r2SCAN predicts that Y2ReOs2Al in C2/m (remark: the magnetic order is undecided) has a maximum atomic magnetic moment μ_max of 0.29 μ_B, a μ_0M_s of 0.06 T, a Fermi-level spin polarization magnitude of 5 % and an energy of the lowest non-ferromagnetic order relative to the ferromagnetic state of 2 meV per magnetic atom. r2SCAN gives Mn2TaAl in Fm-3m a maximum atomic magnetic moment μ_max of 2.95 μ_B, a μ_0M_s of 0.92 T, a Fermi-level spin polarization magnitude of 9 % and an energy of the lowest non-ferromagnetic order relative to the ferromagnetic state of 105 meV per magnetic atom. r2SCAN predicts that Li2MnCl4 in C2/m has a maximum atomic magnetic moment μ_max of 4.44 μ_B, a μ_0M_s of 0.00 T and an energy of the lowest non-ferromagnetic order relative to the ferromagnetic state of -1 meV per magnetic atom. r2SCAN gives Fe2GeSe4 in P-42m a maximum atomic magnetic moment μ_max of 3.21 μ_B, a μ_0M_s of 0.00 T, a Fermi-level spin polarization magnitude of 0.0 % and an energy of the lowest non-ferromagnetic order relative to the ferromagnetic state of -208 meV per magnetic atom. r2SCAN+U+rVV10 predicts that WCl5 in C2/c has a maximum atomic magnetic moment μ_max of 0.62 μ_B, a μ_0M_s of 0.08 T and an energy of the lowest non-ferromagnetic order relative to the ferromagnetic state of 1 meV per magnetic atom. r2SCAN+U gives Ni3IrO6 in R3 a maximum atomic magnetic moment μ_max of 1.59 μ_B and a μ_0M_s of 0.35 T. r2SCAN+U+rVV10 predicts that Mn3TeCl4 in R-3m (remark: the magnetic order is undecided) has a maximum atomic magnetic moment μ_max of 4.54 μ_B, a μ_0M_s of 0.31 T and an energy of the lowest non-ferromagnetic order relative to the ferromagnetic state of -31 meV per magnetic atom. PBE predicts that Na2CuF4 in P21/c has a maximum atomic magnetic moment μ_max of 0.70 μ_B, a μ_0M_s of 0.00 T and an energy of the lowest non-ferromagnetic order relative to the ferromagnetic state of 0.0 meV per magnetic atom. r2SCAN+rVV10 gives RbTiCl4 in Cmcm a maximum atomic magnetic moment μ_max of 0.80 μ_B, a μ_0M_s of 0.00 T and an energy of the lowest non-ferromagnetic order relative to the ferromagnetic state of -25 meV per magnetic atom. r2SCAN+U predicts that KCrF3 in P3121 has a maximum atomic magnetic moment μ_max of 3.11 μ_B, a μ_0M_s of 0.64 T and an energy of the lowest non-ferromagnetic order relative to the ferromagnetic state of 12 meV per magnetic atom. In the lab, KCrF3 (monoclinic perovskite (I112/m), C2/m) shows an ordered moment of 3.34 μB (for Cr, 10 K, neutron powder diffraction). PBEsol predicts that SrMnO3 in C2221 has a maximum atomic magnetic moment μ_max of 2.15 μ_B, a μ_0M_s of 0.00 T and an energy of the lowest non-ferromagnetic order relative to the ferromagnetic state of -176 meV per magnetic atom. In experiments on SrMnO3 (C2221), the ordered moment is 2.27 μB (4-layer polytype, for Mn, neutron powder diffraction). r2SCAN+rVV10 gives (NH4)2CoCl6 in I4/m a maximum atomic magnetic moment μ_max of 0.98 μ_B, a μ_0M_s of 0.00 T and an energy of the lowest non-ferromagnetic order relative to the ferromagnetic state of -2 meV per magnetic atom. PBE predicts that Co2B in I4/mcm has a maximum atomic magnetic moment μ_max of 1.08 μ_B, a μ_0M_s of 0.92 T, a Fermi-level spin polarization magnitude of 47 % and an energy of the lowest non-ferromagnetic order relative to the ferromagnetic state of 32 meV per magnetic atom. In the lab, it shows an ordered moment of 0.764 μB (for Co, saturation magnetization) and a saturation moment per atom of 0.507 μB (printed per 3d atom). r2SCAN+U gives NaVF3 in R-3 a maximum atomic magnetic moment μ_max of 2.28 μ_B, a μ_0M_s of 0.00 T and an energy of the lowest non-ferromagnetic order relative to the ferromagnetic state of -22 meV per magnetic atom. r2SCAN predicts that PbFe4SbO8 in P1 has a maximum atomic magnetic moment μ_max of 3.74 μ_B and a μ_0M_s of 0.00 T. r2SCAN predicts that CoNiGa2 in P4/mmm has a maximum atomic magnetic moment μ_max of 0.89 μ_B, a μ_0M_s of 0.21 T, a Fermi-level spin polarization magnitude of 8 % and an energy of the lowest non-ferromagnetic order relative to the ferromagnetic state of 24 meV per magnetic atom.